Simulation summary

## monoclinic ordered In0.125Al0.875N in Cm, C incorporated on the N sublattice, Wyckoff site 2a, x = 0.28, y = 0, z = 0.67
HSE06 results
emission width at 300 K (electron capture at charge 0): 0.59 eV

## tetragonal calcium magnesium copper arsenide Ca2MgCu3As4 in P-4m2
r2SCAN results
permittivity at 633 nm (ε1): 10
permittivity at 633 nm (ε2): 6.2

## trigonal TlGeSbBr6 in P312
PET-OMAD-S (machine-learned potential) results
volume: 34.9 Å³/atom

## rhombohedral Nd-Th-Co compound NdThCo4 in R3m
r2SCAN results
density: 10.39 g/cm³
energy above competing phases: 92 meV/atom
states at Fermi level: 0.52 per eV per atom

## Sc4SbSe2S in P2/m
r2SCAN results
reflectance (450 nm): 28 %
reflectance (550 nm): 29 %
reflectance (633 nm): 33 %
reflectance (650 nm): 34 %

## CoPd6Cu5 in Immm
r2SCAN results
states at the Fermi level per eV per atom of its element (Co 3d): 1.48
states at the Fermi level per eV per atom of its element (Pd 4d): 0.40
states at the Fermi level per eV per atom of its element (Cu 3d): 0.26

## orthorhombic La-Pt-Sn compound LaPtSn2 in Cmcm
r2SCAN results
states at Fermi level with spin-orbit coupling: 0.37 per eV per atom

## tetragonal Ti-Mn-Al compound Ti5MnAl2 in I4/mmm
r2SCAN results
shear modulus: 51.5 GPa
Young's modulus: 132 GPa
Poisson ratio: 0.28
density: 4.58 g/cm³
hydrostatic bulk modulus: 98.6 GPa
universal anisotropy index: 0.35

## GaAl4Sb5 in Imm2
at 0 K, r²SCAN results
largest clamped Pockels coefficient r: 2.97 pm/V
largest clamped n³r over the permittivity along the field: 8.81 pm/V
clamped n³r in the best direction: 109.0 pm/V

## rhombohedral CaIr(BO3)2 in R-3
r2SCAN results
distance to the next valence band of its spin: 0.01 eV

## diamond-cubic carbon, Ge interstitial migration, charge state +2
RPA+ on r²SCAN's orbitals results
migration barrier (in all three dimensions): 4.95 eV

## GaAl2N3 in P3m1, at 3 GPa
LDA results
calculated band gap: 3.02 eV
experimental value: GaAl2N3 (alloy, P63mc): band gap 4.87 eV (film, optical transmittance and reflectance)

## YTiAs in I4/mmm
r2SCAN results
plasma frequency: 2.38 eV
rms Fermi velocity: 2.74 ×10⁵ m/s
resistivity times mean free path: 24.7 ×10⁻¹⁶ Ω m²
lowest plasma frequency: 1.82 eV
highest plasma frequency: 2.62 eV
resistivity times mean free path along best axis: 20.6 ×10⁻¹⁶ Ω m²

## Mn3Pt4Cu in Pmmm
r2SCAN results
shear modulus: 86.5 GPa
Young's modulus: 225 GPa
Poisson ratio: 0.30
density: 14.5 g/cm³
hydrostatic bulk modulus: 188 GPa
universal anisotropy index: 0.65

## orthorhombic Mg-Pd-Sn compound MgPdSn in Pnma
r2SCAN results
mean Bader charge (Mg): 1.58 e
mean Bader charge (Pd): -1.22 e
mean Bader charge (Sn): -0.36 e

## Zr6C5O in C2/m
r2SCAN results
mean Bader basin volume (Zr): 11.6 Å³
mean Bader basin volume (C): 14.6 Å³
mean Bader basin volume (O): 12.1 Å³

## rhombohedral La-Ir-Ga compound La2Ir5Ga2 in R-3m
r2SCAN results
states at the Fermi level: 0.59 per eV per atom

## trigonal KGaAsH in P3m1
PBEsol results
lowest optical phonon at the zone centre (negative if imaginary): 103.2 cm⁻¹

## Ti4N5 in I4/m, slab: large
RPBE results
adsorption energy of H by RPBE: -0.67 eV

## rhombohedral Fr2HCl in R-3m, neutral Fr vacancy defect, 28 atoms/cell
RS-DDH results
remark: doubtful: the k-mesh, or the interpolation on it, may be too coarse
calculated widest gap near the Fermi level: 3.131 eV
calculated gap between filled and empty levels: 1.442 eV

## monoclinic YInGaAlN4 in Pm
r²SCAN+D3(BJ) results
lowest optical phonon at the zone centre (negative if imaginary): 105.6 cm⁻¹
mean electronic relative permittivity: 6.076
long-wavelength refractive index (mean over directions): 2.465

## tetragonal lanthanum palladium copper phosphide La2Pd3CuP4 in P-4m2
r2SCAN results
field gradient Vzz (La): 1.50 ×10²¹ V/m²
field gradient's asymmetry (La): 0.17
quadrupole coupling size (La): 7.47 MHz
highest NQR line (La): 1.60 MHz
field gradient Vzz (Cu): 0.77 ×10²¹ V/m²
field gradient's asymmetry (Cu): 0.00

## monoclinic Rb2GeS3 in C2/m
r²SCAN+rVV10 results
band centre from the valence band top (filled shells, S 3p): -1.40 eV

## tetragonal rubidium copper manganese sulfide Rb2Cu2MnS4 in P42/mcm
r²SCAN + SOC results
magnetic anisotropy constant: 0.25 MJ/m³
magnetic anisotropy energy: 0.31 meV per magnetic atom
spin magnetisation: 0.17 T

## NbAu4 in I4/mmm
G0W0 from r²SCAN results
lifetime of electrons at 2 eV by G0W0: 5.9 fs
inelastic mean free path of electrons at 2 eV by G0W0: 3.4 nm
inelastic mean free path of electrons at 5 eV by G0W0: 1.5 nm
lifetime of holes at 2 eV by G0W0: 10.7 fs
inelastic mean free path of holes at 2 eV by G0W0: 3.9 nm

## rhombohedral lead tin selenide Pb4SnSe5 in R-3m
r²SCAN+rVV10 results
mean electron effective mass: 0.15 m_e

## chondrodite Mg5Si2O8F2
r2SCAN results
volume: 10.4 Å³/atom
experimental value: volume 10.29 Å³/atom (296 K, diffraction)

## trigonal Ni-Cu-Mg compound NiCu3Mg2 in P-3m1
OFR2 results
formation energy: 0.17 eV/atom

## (001) tetragonal Zr-Ag compound Zr4Ag surface in I4/mmm, d_slab = 10.6 Å
MS-PBEl results
calculated band gap: 0.00 eV

## monoclinic lithium samarium yttrium sulfide Li3SmY2S6 in C2/m
r2SCAN results
remark: 4f levels left out
energy above hull: 1 meV/atom
density: 3.60 g/cm³

## Ga2TeSe4 in I4/m
r²SCAN+rVV10 results
vibrational free energy (50 K): 26 meV/atom
vibrational free energy (100 K): 21 meV/atom
vibrational free energy (200 K): -2 meV/atom
vibrational free energy (298 K): -36 meV/atom
vibrational free energy (600 K): -183 meV/atom
vibrational free energy (1000 K): -439 meV/atom

## orthorhombic zinc aluminum molybdenum oxide ZnAlMoO4 in Cmcm
r²SCAN+U results
field gradient Vzz (Zn): -8.07 ×10²¹ V/m²
field gradient's asymmetry (Zn): 0.96
quadrupole coupling size (Zn): 23.8 MHz
highest NQR line (Zn): 6.34 MHz
field gradient Vzz (Al): 1.76 ×10²¹ V/m²
field gradient's asymmetry (Al): 0.34